{"formula": "RbBaH3", "sg": "#148", "xc": "an estimate of Eu²⁺'s light (r²SCAN+U ΔSCF and a learned potential's force constants, scaled to measurement)", "predicted 5d → 4f emission energy E_em of Eu²⁺ [eV]": 1.53}